* cubic Cu₃AsS₄ [P-43m], +2% [110] uniaxial strain: OFR2 mean atomic volume 18.1 Å³/atom [expt.: unstrained Cu3AsS4 (Pmn21): volume 18.37 Å³/atom (diffraction)]
* orthorhombic Au₂TlKI₄ [I222], (010) plane strained biaxially by -1.2%: PET-MAD-S 1.6 (machine-learned potential) mean atomic volume 38.3 Å³/atom
* hexagonal RhLaTe [P6₃/mmc]: r2SCANh mean atomic volume 24.4 Å³/atom
* tetragonal Sr₃SiO₅ [P4/ncc]: r2SCAN mean atomic volume 14.5 Å³/atom [expt.: volume 14.32 Å³/atom (diffraction)]
* monoclinic NpHgK₂S₄ [P2/m]: r2SCAN+rVV10 mean atomic volume 25.6 Å³/atom
* rhombohedral In₃TeSe₃ [R-3]: r2SCAN+rVV10 mean atomic volume 29.6 Å³/atom
* orthorhombic LuSi [Cmcm]: r2SCAN mean atomic volume 19.8 Å³/atom
* MgMo2CN2 [P63/mmc]: PBEsol mean atomic volume 9.8 Å³/atom